Computed values

At the r²SCAN level, Ta₁₁Ga₄ in P2/m shows a ΔE_hull of 39 meV atom⁻¹, a cohesive energy Ec of 6.80 eV/atom, a density of states at the Fermi level of 0.57 per eV per atom, a γ_bare of 20.2 mJ/(mol K²), a density of 14.67 g/cc and a spin-orbit-corrected formation energy per atom of -0.215 eV/atom.

At the r²SCAN level, Sc₃ZnN in Pm3̄m shows a ΔE_hull of 11 meV atom⁻¹, a cohesive energy Ec of 4.77 eV/atom, a density of states at the Fermi level of 0.23 per eV per atom, a γ_bare of 2.75 mJ/(mol K²) and a density of 4.21 g/cc.

At the r²SCAN level, Sc₃SnO in Pm3̄m shows a ΔE_hull of 79 meV atom⁻¹, a cohesive energy Ec of 5.25 eV/atom, a density of states at the Fermi level of 1.03 per eV per atom, a γ_bare of 12.10 mJ/(mol K²), a density of 5.14 g/cc and a spin-orbit-corrected formation energy per atom of -1.612 eV/atom.

According to r²SCAN, pyrochlore Pb₂Sb₂O₇ has a ΔE_hull of 93 meV atom⁻¹, a cohesive energy Ec of 4.20 eV/atom, a density of states at the Fermi level of 0.37 per eV per atom, a γ_bare of 9.5 mJ/(mol K²), a density of 8.32 g/cc and a spin-orbit-corrected formation energy per atom of -1.348 eV/atom.

At the r²SCAN level, V₄WMn₅ in P4/mmm shows a ΔE_hull of 61 meV atom⁻¹, a cohesive energy Ec of 4.40 eV/atom, a density of states at the Fermi level of 0.60 per eV per atom, a γ_bare of 14.2 mJ/(mol K²), a density of 8.30 g/cc and a spin-orbit-corrected formation energy per atom of -0.121 eV/atom.

According to r²SCAN, Sr₃BO₅ in I4/mcm has a ΔE_hull of 97 meV atom⁻¹, a cohesive energy Ec of 5.67 eV/atom, a density of states at the Fermi level of 0.44 per eV per atom, a γ_bare of 9.36 mJ/(mol K²) and a density of 4.96 g/cc.

According to r²SCAN, Nb2Ni9Al in P4/mmm has a ΔE_hull of 46 meV atom⁻¹, a cohesive energy Ec of 5.16 eV/atom, a density of states at the Fermi level of 0.69 per eV per atom, a γ_bare of 19.4 mJ/(mol K²) and a density of 8.76 g/cc.

According to r²SCAN, TaVPt₂ in P4/mmm has a ΔE_hull of 19 meV atom⁻¹, a cohesive energy Ec of 6.67 eV/atom, a density of states at the Fermi level of 0.68 per eV per atom, a γ_bare of 6.40 mJ/(mol K²), a density of 17.02 g/cc and a spin-orbit-corrected formation energy per atom of -0.668 eV/atom.

At the r²SCAN level, Ti₅TaFe₄ in P4/mmm shows a ΔE_hull of 25 meV atom⁻¹, a cohesive energy Ec of 5.16 eV/atom, a density of states at the Fermi level of 0.38 per eV per atom, a γ_bare of 8.9 mJ/(mol K²), a density of 7.83 g/cc and a spin-orbit-corrected formation energy per atom of -0.162 eV/atom.

According to r²SCAN, CaAuSn in Imm2 has a ΔE_hull of 7 meV atom⁻¹, a cohesive energy Ec of 3.72 eV/atom, a density of states at the Fermi level of 0.33 per eV per atom, a γ_bare of 2.34 mJ/(mol K²), a density of 8.20 g/cc and a spin-orbit-corrected formation energy per atom of -0.806 eV/atom.

Experimentally, NiPt (P4/mmm) has a formation enthalpy of -19 kJ/mol (298 K, calorimetry). Experimentally, Pt0.5Ni0.5 (alloy, disordered fcc, Fm-3m) has a Sommerfeld coefficient of 12.81 mJ/(mol K²) (polycrystal, disordered, low-temperature specific heat). At the r²SCAN level, NiPt in Cmm2 shows a ΔE_hull of 56 meV atom⁻¹, a cohesive energy Ec of 5.24 eV/atom, a density of states at the Fermi level of 0.95 per eV per atom, a γ_bare of 4.50 mJ/(mol K²), a density of 15.87 g/cc and a spin-orbit-corrected formation energy per atom of -0.068 eV/atom.

At the r²SCAN level, LaScPd₂Zn₂ in P3̄m1 shows a ΔE_hull of 27 meV atom⁻¹, a cohesive energy Ec of 3.89 eV/atom, a density of states at the Fermi level of 0.77 per eV per atom, a γ_bare of 10.92 mJ/(mol K²) and a density of 7.37 g/cc.

According to r²SCAN, La₂NiRh₄P₃ in P4̄m2 has a ΔE_hull of 66 meV atom⁻¹, a cohesive energy Ec of 5.51 eV/atom, a density of states at the Fermi level of 0.64 per eV per atom, a γ_bare of 15.1 mJ/(mol K²) and a density of 8.30 g/cc.

At the r2SCAN+U level, Ag5Cu3F12 in P-62m shows a ΔE_hull of 13 meV atom⁻¹, a density of states at the Fermi level of 0.28 per eV per atom, a γ_bare of 13.4 mJ/(mol K²) and a density of 6.15 g/cc.

According to r²SCAN, La₄CoInTe in Cmcm has a ΔE_hull of 60 meV atom⁻¹, a cohesive energy Ec of 4.30 eV/atom, a density of states at the Fermi level of 0.69 per eV per atom, a γ_bare of 11.48 mJ/(mol K²), a density of 6.42 g/cc and a spin-orbit-corrected formation energy per atom of -0.707 eV/atom.

At the r²SCAN level, YGaSi in Imma shows a ΔE_hull of 0.0 meV atom⁻¹, a cohesive energy Ec of 4.61 eV/atom, a density of states at the Fermi level of 0.17 per eV per atom, a γ_bare of 1.20 mJ/(mol K²) and a density of 5.22 g/cc.

According to r²SCAN, Mn₃Zn₂Ga₂ in C2/m has a ΔE_hull of 72 meV atom⁻¹, a cohesive energy Ec of 2.72 eV/atom, a density of states at the Fermi level of 0.37 per eV per atom, a γ_bare of 6.09 mJ/(mol K²) and a density of 7.20 g/cc.

At the r²SCAN level, Ta₂WCr in Fm3̄m shows a ΔE_hull of 89 meV atom⁻¹, a cohesive energy Ec of 6.81 eV/atom, a density of states at the Fermi level of 0.88 per eV per atom, a γ_bare of 8.32 mJ/(mol K²), a density of 15.49 g/cc and a spin-orbit-corrected formation energy per atom of 0.029 eV/atom.

At the r²SCAN level, Ba₇Al₄Ge₉ in Fmm2 shows a ΔE_hull of 2 meV atom⁻¹, a cohesive energy Ec of 3.80 eV/atom, a density of states at the Fermi level of 0.37 per eV per atom, a γ_bare of 17.2 mJ/(mol K²) and a density of 4.91 g/cc.

According to r2SCAN+rVV10, LaPTe in P2₁/m has a ΔE_hull of 83 meV atom⁻¹, a cohesive energy Ec of 4.83 eV/atom, a density of states at the Fermi level of 0.26 per eV per atom, a γ_bare of 1.86 mJ/(mol K²), a density of 6.01 g/cc and a spin-orbit-corrected formation energy per atom of -1.406 eV/atom.

At the r2SCAN+rVV10 level, BaAu₂VSe₄ in I222 shows a ΔE_hull of 84 meV atom⁻¹, a cohesive energy Ec of 4.07 eV/atom, a density of states at the Fermi level of 0.09 per eV per atom, a γ_bare of 1.76 mJ/(mol K²), a density of 6.93 g/cc and a spin-orbit-corrected formation energy per atom of -0.857 eV/atom.

At the r²SCAN level, Fe₂AlSi in Fm3̄m shows a ΔE_hull of 33 meV atom⁻¹, a cohesive energy Ec of 4.64 eV/atom, a density of states at the Fermi level of 0.63 per eV per atom, a γ_bare of 5.96 mJ/(mol K²) and a density of 6.48 g/cc.

At the r2SCAN+rVV10 level, Y6Sn2SbTe3 in C2/m shows a ΔE_hull of 0.0 meV atom⁻¹, a cohesive energy Ec of 4.99 eV/atom, a density of states at the Fermi level of 0.20 per eV per atom, a γ_bare of 5.8 mJ/(mol K²), a density of 5.95 g/cc and a spin-orbit-corrected formation energy per atom of -1.382 eV/atom.

At the r²SCAN level, HfMn6Si6 in P6/mmm shows a ΔE_hull of 3 meV atom⁻¹, a cohesive energy Ec of 4.56 eV/atom, a density of states at the Fermi level of 0.21 per eV per atom, a γ_bare of 6.6 mJ/(mol K²), a density of 6.71 g/cc and a spin-orbit-corrected formation energy per atom of -0.430 eV/atom.